First-principles data

In2S3 (space group Imm2), electrons by r²SCAN+SOC -> Seebeck coefficient at 300 K (doping 1e+18 per cm³) -298 μV/K, Seebeck coefficient at 300 K (doping 1e+19 per cm³) -124 μV/K, Seebeck coefficient at 300 K (doping 1e+20 per cm³) -34 μV/K
HfZrBiAs (space group P-6m2, no. 187) by r²SCAN -> states at the Fermi level 0.26 per eV per atom
junction between AgNbO<sub>3</sub> and AgNb<sub>0.25</sub>Ta<sub>0.75</sub>O<sub>3</sub> grown on PbGeO<sub>3</sub>(001) by a dielectric-dependent hybrid+SOC -> hole barrier from the first layer into the second 0.162 eV, theoretical first layer's gap 1.984 eV, theoretical second layer's gap 2.668 eV
TaWMoS<sub>6</sub> (space group Cm, no. 8), under biaxial strain of +1% in the (001) plane by rev-vdW-DF2 -> theoretical band gap 0.00 eV
SrNiSi<sub>2</sub> (space group R-3m, no. 166) by r²SCAN -> electrons per atom (filled shells, Ni 3d) 8.9, band centre from the Fermi level (filled shells, Ni 3d) -2.46 eV, electrons per atom (filled shells, Si 3p) 3.2, band centre from the Fermi level (filled shells, Si 3p) -3.43 eV
KTaO<sub>3</sub> (space group Pm-3m, no. 221), temperature: 300 by Boltzmann equation in r²SCAN -> mean lattice thermal conductivity at 300 K by the Boltzmann equation in r2SCAN 9.43 W/(m K), lattice thermal conductivity in r2SCAN at 300 K in the worst direction 9.40 W/(m K), ratio of the best direction's lattice thermal conductivity to the worst's at 300 K by the Boltzmann equation in r2SCAN 1.00, mean width of the phonons, as a share of their frequency, at 300 K by the Boltzmann equation in r2SCAN 2.75 %, share of the lattice thermal conductivity that is tunnelling between modes at 300 K by the Boltzmann equation in r2SCAN 6.93 % [lab value: thermal conductivity = 13.4 W/(m K) (300 K, 3-omega)]
Fe2NiSi (space group Imm2) by PBEsol -> volume 10.8 Å³ per atom
PdRuTe4 (space group P21/c) by r²SCAN -> absorption of a small sphere in water (400 to 700 nm) 12 μm²/μm³, absorption of a small sphere in water (700 to 1350 nm) 4.6 μm²/μm³
AgBi<sub>2</sub>O<sub>4</sub> (space group P4/ncc, no. 130) by r²SCAN shifted to the HSE06 gap -> refractive index at long wavelengths 2.48, electronic permittivity 6.14, refractive index at 589 nm 2.31, birefringence at long wavelengths 0.257, birefringence at 589 nm 0.326, onset of direct absorption at 1 per μm 1.96 eV
Ba<sub>2</sub>MgZn<sub>2</sub> (space group C2/c, no. 15) by r²SCAN -> states at the Fermi level 0.98 per eV per atom
NiRhO<sub>4</sub> (space group I4<sub>1</sub>md, no. 109) by r²SCAN+U -> interband ε2 (0.5 eV) 71, interband ε2 (0.75 eV) 33, interband ε2 (1 eV) 18, interband ε2 (1.25 eV) 16, interband ε2 (1.5 eV) 16, interband ε2 (2 eV) 9.2
MnZrCl<sub>6</sub> (space group R-3, no. 148) by r²SCAN+U+rVV10 -> Neel temperature 4.0 K, mean field temperature 5.3 K, Curie Weiss temperature -12 K, magnon bandwidth 0.88 meV